Simulation summary

At the r²SCAN level, SnRbCs3 [R-3m] shows a density of 2.53 g/cm3, an energy relative to competing phases of 136 meV per atom, a cohesive energy of the solid of 1.24 eV atom⁻¹ and a total DOS at the Fermi energy of 0.78 per eV per atom.
At the isotropic Eliashberg theory in PBEsol level, Al7Li [Fm-3m] shows a superconducting T_c within the isotropic approximation to Eliashberg theory of 0.7 K.
According to r²SCAN, Ni2Ce [Fd-3m] has a bulk modulus of 134 GPa.
At the r²SCAN level, Al2K2Sb2O7 [R-3m] shows a magnetic moment of 0.0 μ_B/atom.
According to r²SCAN, Pd3Th2Ge4 [Cmcm] has a cell volume per atom of 20 Å3/atom.
At the PET-MAD-S 1.6 (machine-learned potential) level, GeSc2Te4 [I-4m2] (remark: without LO-TO splitting) shows an ω_max(Γ) of 219 cm^-1.
At the r²SCAN level, delafossite GaCuO2 [R-3m] shows a direction-averaged phonon thermal conductivity of the isotopically pure crystal at 300 K from the Boltzmann transport equation with r2SCAN of 30.18 W/m-K, a four-phonon contribution to the total scattering rate of heat-carrying phonons at 300 K (BTE, r2SCAN) of 15 % and a relative increase in r²SCAN κ_lat at T = 300 K on removing phonon-isotope scattering of 1.8 %.
At the PET-OMat-S (machine-learned potential) level, hexagonal La2O3 (under biaxial strain of +1.2% in the (0001) plane) shows a cell volume per atom of 17 Å3/atom. As measured, unstrained La2O3 (Ia-3) has a volume of 18.62 Å³/atom (diffraction).
At the GGA-PBEsol level, wurtzite GaN (under biaxial strain of -0.75% in the (0001) plane) (remark: without LO-TO splitting) shows an ω_max(Γ) of 684 cm^-1. When unstrained GaN (P63mc) is measured, the highest zone-centre phonon is 692 cm⁻¹ (300 K, inelastic x-ray scattering).
At the MACE-MPA-0+D3(BJ) (machine-learned potential) level, a 2D form of CdI2-type MgI2 (1-layer) shows a cleaving energy of 0.2 J/m².
According to GGA-PBEsol, beta-Sn [I41/amd] (under biaxial strain of +0.8% in the (001) plane) has an out-of-plane strain ε_⊥ for the (001) orientation of -0.881 %.
According to r2SCAN with spin-orbit coupling, BaPoO3 [Pnma] has an E_inv (r2SCAN, negative for inverted bands) of -1.54 eV.
At the r²SCAN level, V2AlTlO8 [C2/m] shows a cell volume per atom of 13 Å3/atom.
According to r2SCAN+rVV10, a 2D form of WTaS4 [Cm] (number of layers: 2) has a cleaving energy of 0.4 J/m².
According to r2SCAN with independent particles and G0W0's gap, where absorption reaches 1 per μm, SnCa3NaSb [Pmn21] (gap: G0W0, wavelength: 700, thickness: 500) (remark: by direct transitions alone, 0.05 eV above the indirect gap) has a threshold energy hν for an absorption coefficient of 1 per micron of 1.44 eV.
According to r²SCAN, AlGa2SbAs2 [P3m1] (uniaxially strained by -3% along [11-20]) has an E(ε) − E(0) of 7.433 meV per atom and a uniaxial stress σ (positive in tension) of -3.203 GPa.
At the r2SCAN+rVV10 level, MgBaS2 [Cmc21] shows an E_f of -2.1 eV atom⁻¹.
According to GGA-PBEsol, LiH [Fm-3m] has a Poisson's ratio from the Hill-averaged bulk and shear moduli of 0.072, a polycrystalline longitudinal elastic wave velocity v_l of 10.78 km/s, a v_t (polycrystal) of 7.325 km/s and a Debye characteristic temperature from elastic data of 1197 K. Measurements on it find a Poisson's ratio of 0.106 (isotropic average of measured elastic constants), a longitudinal speed of sound of 10.05 km/s (polycrystal, 298 K, 7Li isotope, ultrasound), a transverse speed of sound of 6.75 km/s (polycrystal, 298 K, 7Li isotope, ultrasound) and a Debye temperature of 1135 K (from elastic constants, from ultrasonic elastic constants).
At the an independent-particle absorption spectrum (r2SCAN+rVV10, shifted to HSE06's gap) level, Pd2BaS4 [P21/m] shows a birefringence Δn at 589 nm of 0.393, a refractive index at a wavelength of 589 nm of 3.71 and a computed absorption onset relative to the band gap of 0.28 eV.
At the GGA-PBE level, the Al2Ir2La (1 0 1) surface [P4/nmm] shows a WF of 3.3 eV.
At the r²SCAN level, Cu2TlIBr2 [Cmcm] shows a density of 5.94 g/cm3, an energy relative to competing phases of 12 meV per atom and a cohesive energy of the solid of 2.80 eV atom⁻¹.
According to r²SCAN, Zn5Pt4Ge3 [P-42m] has a computed E_g of 0.0 eV.
According to r2SCAN+rVV10, RbGeBr3 [Pna21] has a hydrostatic piezoelectric coefficient d_h of 11.7 pC/N, a largest shear component of the piezoelectric tensor d_ij of 20.9 pC/N and a maximum thickness-shear electromechanical coupling coefficient k² of 3.8 %.
At the a Pourbaix diagram (r2SCAN+U, with tabulated energies of ions and oxides) level, Mn2CeO6 [P-31m] (pH: 14, window: potential) shows a fraction of non-O, non-H atoms dissolved or released as gas at pH 14 and 1.15 V of 0.0 % and a volume ratio of oxygen-containing solid products to the parent phase at pH 14 and 1.15 V of 0.0.
At the r²SCAN level, monoclinic Ga2S3 [Cc] shows an E_f of -0.8 eV atom⁻¹. Experimentally, it has a formation enthalpy of -516.3 kJ/mol (298 K).
According to r²SCAN, Ca2AsBr [R-3m] has a density of 3.44 g/cm3 and an energy relative to competing phases of 8 meV per atom.
At the GGA-PBEsol level, WMoGe2Si2 [P4/mmm] shows a cell volume per atom of 14 Å3/atom.
According to PET-MAD-S 1.6+D3(BJ) (machine-learned potential), a 2D form of 3R-MoS2 (number of layers: 2) has a cleaving energy of 0.5 J/m².
According to r²SCAN, RuRe2B [Cmcm] has an E_f of -0.2 eV atom⁻¹.
At the PBEsol+DMFT at 600 K with a fixed double counting, paramagnetic level, Ba3Mn4Rh2As6 [I4/mmm] (double counting: fixed, kelvin: 600) shows a computed paramagnetic-phase band gap from dynamical mean-field theory of 0.0 eV, a max. long-lived local moment m_z (DMFT, PM phase) of 3.7 μB and a largest single-axis instantaneous local moment from dynamical mean-field theory of 3.85 μB.
According to PBE+U, FePb2O3Cl [P2/m] has a cell volume per atom of 19 Å3/atom.
According to GGA-PBE, Zr [Fm-3m] has a cell volume per atom of 23 Å3/atom. In experiments on Zr (Im-3m), the volume is 23.72 Å³/atom (diffraction).